Computed values

r2SCAN+D3(BJ) run on ZrTaSe2Te2 [C2/m] finished: a-axis length = 6.469 angstrom, unit-cell parameter b = 3.735 angstrom, c = 12.97 angstrom, calculated density = 7.263 g/cm^3, average nearest-neighbor distance ⟨dNN⟩ = 2.738 angstrom, avg. distance from Ta to its 6 NNs = 2.796 angstrom
r2SCAN meta-GGA run on Ag4AuSn [C2], -1.2% uniaxial strain along [001] finished: a-axis length = 8.958 angstrom, unit-cell parameter b = 5.085 angstrom, c = 5.586 angstrom, calculated density = 11.36 g/cm^3, average nearest-neighbor distance ⟨dNN⟩ = 2.903 angstrom, shortest bond length from Ag to its first coordination sphere = 2.902 angstrom
r2SCAN meta-GGA run on LaAgOSe [P4/nmm] finished: a-axis length = 4.129 angstrom, c = 9.420 angstrom, calculated density = 7.068 g/cm^3, average nearest-neighbor distance ⟨dNN⟩ = 2.582 angstrom; vs lab value: a = 4.125, c = 9.3 Å
DFT (PBEsol) run on Au3SnBi3, (10-11)-oriented film, ≈14-Å-thick layer, indices in the ordered crystal's lattice basis finished: a-axis length = 7.496 angstrom, unit-cell parameter b = 7.496 angstrom, average nearest-neighbor distance ⟨dNN⟩ = 2.809 angstrom, vertical height h between the lowest and highest atoms = 11.40 angstrom
HSE06 hybrid DFT run on GaTaO4 (gallium tantalate) [Cmmm] finished: a-axis length = 6.464 angstrom, unit-cell parameter b = 6.685 angstrom, c = 3.023 angstrom, calculated density = 8.001 g/cm^3, average nearest-neighbor distance ⟨dNN⟩ = 1.974 angstrom
r2SCAN meta-GGA run on B19 MoIr [Pmma], -1% uniaxial strain along [001] finished: a-axis length = 4.441 angstrom, unit-cell parameter b = 2.763 angstrom, c = 4.775 angstrom, calculated density = 16.34 g/cm^3, average nearest-neighbor distance ⟨dNN⟩ = 2.716 angstrom, shortest bond length from Ir to its first coordination sphere = 2.716 angstrom; vs lab value: MoIr (Pmma): a = 4.429, b = 2.752, c = 4.804 Å (diffraction, on the paper's own axes)
HSE06 hybrid DFT run on ordered Cd0.5Hg0.5S [P3m1] finished: a-axis length = 4.181 angstrom, c = 20.40 angstrom, calculated density = 6.082 g/cm^3, average nearest-neighbor distance ⟨dNN⟩ = 2.555 angstrom
PBE+U run on Li2MoO4 (dilithium molybdate) [R-3] finished: a-axis length = 14.522 angstrom, c = 9.677 angstrom; vs lab value: a = 14.338, c = 9.588 Å